With r2SCAN, we obtain for FeB4 (iron tetraboride) (P6_3/mmc, No. 194) a d ln μ/d ln V of the magnetic moment μ of 4.20 and a bulk modulus of 242 GPa. Experimentally, FeB4 (orthorhombic Pnnm) has a bulk modulus of 252 GPa (300 K, single crystal X-ray diffraction in diamond anvil cell).
Calculations on RbNiVO4 (R-3, No. 148) with r2SCAN+U yield an electron density-of-states effective mass of 11 m₀, an effective DOS Nc (T = 300 K) of 8.7e+20 per cm³, an energy of the next same-spin conduction band above the lowest conduction band of 0.30 eV, a valence-band hole effective mass of 3.3 m₀, a hole DOS effective mass of 6.9 m₀ and an effective density of states in the valence band at 300 K of 4.5e+20 per cm³.
With r2SCAN, we obtain for Y2Pd4ZnSi3 (P-4m2, No. 115) a mean atomic volume of 17 Å³/atom.
Calculations on Sc2FeAuC (P4/mmm, No. 123) with r2SCAN + spin-orbit coupling yield an orbital moment of Fe for c-axis magnetisation of 0.037 μB.
Calculations on LuIn3O6 (Ia-3, No. 206) with HSE06 yield an enthalpy of formation of -2.1 eV/atom.
With HSE06, we obtain for LaVO2(IO3)4·H2O (P21) a computed lowest direct bandgap of 4.40 eV, a bandgap calculated with spin–orbit coupling (SOC) of 4.39 eV and a computed SOC-corrected minimum direct gap of 4.39 eV.
With PET-OMAD-S (machine-learned potential), we obtain for TiNbC (R3m, No. 160) a min. optical phonon freq. at Γ (imag. as negative) of 232.1 cm⁻¹.
Calculations on negative charge carriers (e⁻) in Li2Sb (P-62c, No. 190) with r2SCAN + spin-orbit coupling (remark: The undoped crystal's own electrons and holes change the coefficient by 10 μV/K or more up to 10²¹ per cm³ at 300 K, up to 10²⁰ at 600 K and up to 10²⁰ at 900 K, and the second set's often at heavier doping and lower temperature too. Those values, of which some even have their sign reversed, hang on the overlap, and on giving electrons and holes the same relaxation time. r2SCAN can close a real gap. HSE06 gives these bands no gap) yield a thermopower at 600 K for a doping level of 1e+18 cm⁻³ of 0 μV/K, a thermopower at 600 K for a doping level of 1e+19 cm⁻³ of 0 μV/K, a thermopower at 600 K for a doping level of 1e+20 cm⁻³ of -1 μV/K and a thermopower at 600 K for a doping level of 1e+21 cm⁻³ of -27 μV/K.
With r2SCAN, we obtain for BeSiAsP (Cc, No. 9) a band gap Eg neglecting spin-orbit coupling (r2SCAN) of 1.35 eV.
With AM05, we obtain for double perovskite cesium sodium iron chloride (Fm-3m, No. 225) a spin magnetic moment of Fe of 3.83 μB. In the lab, it shows an ordered moment of 3.4 μB (for Fe, 1.5 K, neutron powder diffraction).
With r2SCAN+rVV10, we obtain for KNaBr2 (R-3m, No. 166) an enthalpy of formation of -1.9 eV/atom.
With MACE-MPA-0 (machine-learned potential), we obtain for ZrNbSn (I4/mmm) a min. optical phonon freq. at Γ (imag. as negative) of 75.28 cm⁻¹.
Calculations on GaSb(110)/InGaSb2(112) [zincblende (110)], coincidence cell 2 with r2SCAN+rVV10 yield an interfacial work of separation of 1.27 J/m², a shortest interfacial contact distance of 2.65 Å and an interface dipole energy of 0.07 eV.
Calculations on TiTaNb4Sn2 (P-4m2, No. 115) with r2SCAN yield a total magnetic moment per atom of 0.0 μB per atom.
With HSE06 + spin-orbit coupling, we obtain for negative charge carriers (e⁻) in CaZn(AsO4)F (C2/c, No. 15) a thermopower at 900 K for a doping level of 1e+18 cm⁻³ of -525 μV/K, a thermopower at 900 K for a doping level of 1e+19 cm⁻³ of -328 μV/K and a thermopower at 900 K for a doping level of 1e+20 cm⁻³ of -148 μV/K.
With r2SCAN, we obtain for a (311)-oriented MnNi4 surface (Cmmm, No. 65) a surface energy γ of 2.4 J/m².